{"compound": "Ti3RuGa2Ge3", "space_group": "P-421m", "method": "DFT (r2SCAN)", "volume [A^3/atom]": 16.9}
{"compound": "Ir2FeAl", "space_group": "Fm-3m, no. 225", "method": "DFT (r2SCAN)", "computed energy gap including spin-orbit interaction [eV]": 0.00}
{"compound": "MgCuIn2", "space_group": "P4mm, no. 99", "method": "DFT (r2SCAN)", "plasma energy [eV]": 8.66, "r.m.s. Fermi speed [×10⁵ m/s]": 12.0, "resistivity–mean free path product (ρλ) [×10⁻¹⁶ Ω m²]": 8.49, "smallest intraband plasma frequency [eV]": 8.19, "Drude plasma energy (maximum over directions) [eV]": 8.88, "ρ × λ (best axis) [×10⁻¹⁶ Ω m²]": 8.25}
{"compound": "Ni6ZnAl5", "space_group": "Cmmm, no. 65", "method": "DFT (r2SCAN)", "stiffness coefficient c11 [GPa]": 319, "stiffness coefficient c12 [GPa]": 53.9, "stiffness coefficient c13 [GPa]": 153, "stiffness coefficient c22 [GPa]": 318, "stiffness coefficient c23 [GPa]": 153, "stiffness coefficient c33 [GPa]": 220}
{"compound": "AcMg4In2", "space_group": "R-3m, no. 166", "method": "DFT (r2SCAN)", "plasma energy [eV]": 4.05, "r.m.s. Fermi speed [×10⁵ m/s]": 7.05, "resistivity–mean free path product (ρλ) [×10⁻¹⁶ Ω m²]": 21.9, "smallest intraband plasma frequency [eV]": 3.57, "Drude plasma energy (maximum over directions) [eV]": 4.26, "ρ × λ (best axis) [×10⁻¹⁶ Ω m²]": 20.4}
{"compound": "niocalite Ca7NbSi4O17F", "system": "vacant O site, site 2a at 0.64 0.27 0.18", "method": "r2SCAN with HSE06 band edges", "remark": "further charges may be stable", "number of unpaired electrons per defect of charge +2": 0.00, "number of unpaired electrons per defect of charge +1": 1}
{"compound": "BaCa2MgSe4", "space_group": "Cmcm", "method": "HSE12", "computed largest gap near EF [eV]": 3.064, "computed energy gap between occupied and unoccupied states [eV]": 3.064}
{"compound": "C7H20Cl3CoN4O5", "space_group": "Pc", "method": "r2SCAN+rVV10", "mh* along a [m0]": 3.3}
{"compound": "LuAcO3", "space_group": "Pnma, no. 62", "method": "DFT (r2SCAN)", "calculated density [g/cm³]": 9.75, "energy above the lowest-energy combination of other phases [meV atom⁻¹]": -40, "cohesive energy (E_coh) [eV atom⁻¹]": 7.05}
{"compound": "K2CeSe3", "space_group": "C2/m, no. 12", "method": "r2SCAN+rVV10", "mh* along a [m0]": 3.2, "hole mass along the b-axis [m0]": 3.8, "mh* (⊥ ab plane) [m0]": 11}
{"compound": "HfZrNbSb", "space_group": "I4/mmm, no. 139", "system": "on the lattice of ZrTiNbSb", "method": "SOGGA", "density of states within about 0.2 eV of the Fermi energy [states/eV per atom]": 0.573}
{"compound": "TcO3F", "space_group": "P2_1/c, no. 14", "system": "at 300 K", "method": "r2SCAN+rVV10", "frequency at 50% cumulative lattice thermal conductivity for 100 nm grains [1/cm]": 48, "frequency at 90% cumulative lattice thermal conductivity for 100 nm grains [1/cm]": 239}
{"compound": "calcite-type VBO3", "observed": "saturation moment per atom = 0.362 μB (single crystal, static magnetisation)", "method": "HSEsol", "net magnetic moment μ [Bohr magnetons per atom]": 0.40}
{"compound": "Rb3Nd2TbS6", "space_group": "C2/m", "method": "r2SCAN+rVV10 shifted to the HSE06 gap", "remark": "4f levels left out", "photon energy at which the direct absorption coefficient reaches 1 μm⁻¹ [eV]": 3.64, "computed energy difference ΔE (absorption onset minus band gap) [eV]": 0.50, "photon energy at which the direct absorption coefficient reaches 10 μm⁻¹ [eV]": 3.74, "direct-transition absorption coefficient α(589 nm) [per μm]": 0.00, "ideal solar cell efficiency η (thickness L = 0.5 μm, direct absorption) [%]": 0.7}
{"compound": "CoGaAl", "space_group": "P42/mmc", "system": "+1% uniaxial strain along [001]", "method": "hybrid DFT (HSE06)", "computed band gap Eg [eV]": 0.00}
{"compound": "SmOF", "space_group": "Pnma", "system": "at 300 K", "method": "DFT (r2SCAN)", "lattice thermal conductivity along the a axis [W/(m·K)]": 1.9, "b-axis lattice thermal conductivity [W/(m·K)]": 2.4, "lattice thermal conductivity along the c axis [W/(m·K)]": 2.4}
{"compound": "SrO1.5N0.5", "space_group": "I4/mmm", "system": "random alloy", "method": "hybrid DFT (HSE06)", "computed band gap Eg [eV]": 1.08}
{"compound": "La2ZrS5", "space_group": "Pnma, no. 62", "method": "DFT (r2SCAN)", "formation energy [eV atom⁻¹]": -2.30}
{"compound": "Sc4IrPd2Ag", "space_group": "R-3m", "method": "DFT (r2SCAN)", "unscreened Drude plasma energy [eV]": 4.79, "minimum Drude plasma frequency over polarization directions [eV]": 4.66, "lowest plasmon energy ħω_pl [eV]": 11.22, "localised surface plasmon Q factor (−ε1/ε2) for 633 nm light": 0.36, "absorptance averaged over the solar spectrum in the opaque limit [%]": 40, "visible light transmittance of a 10 nm film [%]": 43}
{"compound": "PbZrO3", "space_group": "R-3", "method": "r2SCAN+rVV10", "principal EFG component Vzz at the O site [×10²¹ V/m²]": 3.64, "O-site field-gradient asymmetry parameter": 0.24, "absolute value of eQV_zz/h at the oxygen nucleus [MHz]": 2.25, "highest-frequency O NQR line [MHz]": 0.669}
{"compound": "La3AuSnS7", "space_group": "P6_3, no. 173", "method": "hybrid DFT (HSE06)", "high-frequency dielectric constant ε∞": 6.66, "index of refraction": 2.58, "optical anisotropy Δn": 0.040, "sub-bandgap reflectance": 0.195, "clamped-ion polarisability [Å³ per formula unit]": 45.0}
{"compound": "TlNdS2", "space_group": "R-3m, no. 166", "system": "native Tl interstitial, in the growth that favours it most", "method": "r2SCAN+rVV10 with HSE06 band edges", "remark": "further charges may be stable", "defect formation energy at the valence band maximum (q = +1) [eV]": 0.59, "defect formation energy at the valence band maximum (q = 0) [eV]": 2.00}
{"compound": "CoSn2", "space_group": "I4/mcm, no. 140", "method": "DFT-PBEsol", "minimum optical phonon frequency ω_min at the Γ point (imaginary modes negative) [1/cm]": 104.4}
{"compound": "Mg2O(SO4)", "space_group": "C2/m", "method": "hybrid DFT (HSE06)", "computed band gap Eg [eV]": 6.51}
{"compound": "Pd6SnBi2", "space_group": "I4mm, no. 107", "method": "DFT (r2SCAN)", "Pd–Bi nearest-neighbor distance [Å]": 2.72, "Pd–Sn nearest-neighbor distance [Å]": 2.80, "shortest Pd–Pd distance [Å]": 2.82}
{"compound": "Sr3HfSn12O16", "space_group": "P1, no. 1", "method": "DFT (r2SCAN)", "bulk modulus [GPa]": 32}
{"compound": "Sc5RuAl4", "space_group": "P4/mmm", "system": "(001) surface, ending in Al over Sc, Al, Sc, Al, Sc and Al", "method": "DFT (r2SCAN)", "workfunction [eV]": 3.77}
{"compound": "La2Ir4AlSi3", "space_group": "P-4m2, no. 115", "method": "DFT (r2SCAN)", "D(EF) with spin-orbit interaction [per eV per atom]": 0.57, "E_coh with spin-orbit coupling [eV atom⁻¹]": 6.16}
{"compound": "Ga2ScB2N5", "space_group": "R3m, no. 160", "system": "on the lattice of Ga2AlB2N5", "method": "hybrid DFT (HSE06)", "computed Eg^dir [eV]": 3.993, "median optical transition energy [eV]": 9.709}
{"compound": "CaV2O4", "space_group": "P1, no. 1", "observed": "CaV2O4 (antiferromagnetic low-temperature phase, P21/c): ordered moment = 1.06 μB (for V, neutron powder diffraction)", "method": "hybrid DFT (HSE06)", "largest unsigned sphere-projected magnetic moment among vanadium sites [μB]": 1.52}
{"compound": "Ca2ZrF8", "space_group": "I-42m", "method": "hybrid DFT (HSE06)", "computed minimum direct band gap [eV]": 8.90}
{"compound": "Sc3Ag4Sn4", "space_group": "Immm, no. 71", "method": "DFT (r2SCAN)", "volume-normalized absorption cross section of a small nanosphere in water (400–700 nm) [μm²/μm³]": 13, "volume-normalized absorption cross section of a small nanosphere in water (700–1350 nm) [μm²/μm³]": 4.3}